Calculations on LiMoSb2O8 (space group Cmmm) with r2SCAN+U shifted to the HSE06 gap yield a static index of refraction (electronic only) of 2.20, a high-frequency dielectric constant of 4.85, a n(589 nm) of 2.32, a long-wavelength birefringence of 0.225, a birefringence Δn at 589 nm of 0.284 and a direct-transition absorption onset at α = 1 × 10⁴ cm⁻¹ of 2.83 eV. Calculations on N4Sc2Zr3 (space group #164) with DFT-r2SCAN yield a density of 5.896 g/cm³, an average nearest-neighbor distance ⟨dNN⟩ of 2.257 angstrom, a unit-cell edge length a of 3.228 angstrom, a c-axis lattice parameter of 13.09 angstrom and an avg. 1NN shell distance (Zr site) of 2.271 angstrom. In experiments on Ni3Sn (P63/mmc), the resistivity is 6.5 μΩ cm (single crystal, 300 K, resistivity with current along c). Calculations on Ni3Sn (space group #194) with DFT-r2SCAN yield a resistivity ρ at 300 K of 11.6 μΩ·cm. With DFT-HSE06, we obtain for Cd3O6Te (space group #14) a computed minimum direct band gap of 2.38 eV, a computed band gap including spin-orbit coupling of 2.38 eV and a computed Eg^dir (with SOC) of 2.38 eV. In experiments on O3Ti2 (R-3c), the volume is 10.44 Å³/atom (diffraction). Calculations on O3Ti2 (space group #60) with r2SCAN+U yield a V/N of 10.4 Å^3/atom. Calculations on Pd6Sb2Sn (space group #189) with DFT-r2SCAN yield an occupation n_4d per Pd atom of 9.4, a DOS-weighted average of E − EF over occupied Pd 4d states of -3.34 eV, an occupation n_5s per Sn atom of 1.4, a DOS-weighted average of E − EF over occupied Sn 5s states of -8.39 eV, an occupation n_5p per Sn atom of 2.6 and a DOS-weighted average of E − EF over occupied Sn 5p states of -4.20 eV. With r2SCAN+U, we obtain for SnV(PO4)2 (space group P21/m) a C44 of 48.8 GPa, a C55 of 44.1 GPa, a C66 of 48.4 GPa, a C15 of 2.5 GPa, a C25 of 6.4 GPa and a C35 of -14.0 GPa. Calculations on Ca2LaSbO6 (space group Pc) with DFT-r2SCAN yield an electron Fröhlich coupling constant of 2.54, a polaron binding energy E_pol (electron) of 156 meV, a m*_pol (electron) of 1.0 m0 and an averaged LO-phonon energy ELO of 59 meV. Calculations on ScPtAlSi (space group C2/m) with DFT-r2SCAN yield a shear modulus of 74.1 GPa, a Young modulus of 190 GPa, a Poisson ratio (ν) of 0.28, a density of 7.49 g/cm³, a bulk modulus of 142 GPa and a universal anisotropy index (5G_V/GR + KV/KR − 6) of 0.32. Calculations on F6InSnV (space group #1) with r2SCAN+U+rVV10 shifted to the HSE06 gap yield a direct-transition absorption onset at α = 1 × 10⁴ cm⁻¹ of 3.10 eV, a computed absorption onset energy minus bandgap of 0.10 eV, a direct-transition absorption onset at α = 10 × 10⁴ cm⁻¹ of 4.73 eV, a direct-transition absorption coefficient α(589 nm) of 0.00 per μm and an ideal solar cell efficiency η (thickness L = 0.5 μm, direct absorption) of 2.6 %. Calculations on HfNb2P (space group #63) with DFT-r2SCAN yield a V/N of 17.4 Å^3/atom. Calculations on Bi2O2BrCl (space group P4mm) with r2SCAN shifted to the HSE06 gap + SOC yield a refractive index perpendicular to the c axis at 589 nm of 2.69 and a refractive index along the c axis at 589 nm of 2.44. Calculations on InTcI6 (space group C2/m) with r2SCAN+rVV10 yield a formation energy of -0.36 eV/atom. Calculations on MoNb2ReSe8 (space group #156) with rVV10 yield a V/N of 22.2 Å^3/atom. Calculations on Au4CaCuZn2 (space group #166) with DFT-r2SCAN yield an absorption cross section per particle volume (C_abs/V) for a small sphere immersed in water, 400 to 700 nm of 24 μm²/μm³ and an absorption cross section per particle volume (C_abs/V) for a small sphere immersed in water, 700 to 1350 nm of 2.7 μm²/μm³. Calculations on AlNi6Pd (space group #123) with DFT-r2SCAN yield an occupation n_3d per Ni atom of 8.8, a DOS-weighted average of E − EF over occupied Ni 3d states of -2.05 eV, an occupation n_4d per Pd atom of 9.3, a DOS-weighted average of E − EF over occupied Pd 4d states of -3.62 eV, an occupation n_3p per Al atom of 2.5 and a DOS-weighted average of E − EF over occupied Al 3p states of -4.34 eV. Calculations on LiBH4·H2O (space group #14) with r2SCAN+rVV10 shifted to the HSE06 gap yield a refractive index along the c axis at 589 nm of 1.47, a refractive index at 589 nm normal to the bc plane of 1.50 and a real part of the refractive index for E ∥ b at 589 nm of 1.51. With DFT-r2SCAN, we obtain for AlCrSi2 (space group #63) a formation energy of -0.04 eV/atom. Calculations on Cd3PbS4 (space group #121) with HSE06+BSE yield an Eb (lowest direct exciton) of 0.357 eV and a spectral position of the lowest-energy bright exciton of 2.573 eV. With DFT-HSE06, we obtain for ZrPt2SSe5 (space group Cm) a computed energy gap of 1.05 eV. With DFT-r2SCAN, we obtain for MnScGaS4 (space group Pnma) an electron band mass of 0.99 m0. Calculations on AuMnO3 (space group #11) (absolute temperature 600 K) with r2SCAN+U yield an intragranular κ_lat along the a axis (grain size 100 nm) of 4.5 W/m·K, a lattice thermal conductivity κL of an individual 100 nm crystallite along the b axis of 12 W/m·K and a grain-interior phonon thermal conductivity parallel to c at 100 nm grain size of 5.8 W/m·K. Calculations on KO12Sb3Zn4 (space group #146) (absolute temperature 300 K) with DFT-r2SCAN yield a cubic-to-harmonic force ratio in percent at classical thermal displacements of 15, a percentage share of four-phonon interactions in the scattering of heat-conducting phonons of 6 and a percentage of lattice thermal conductivity from wave-like tunnelling of 6. With mTASK, we obtain for O4ScTa (space group #14) an electron band mass of 0.72 m0.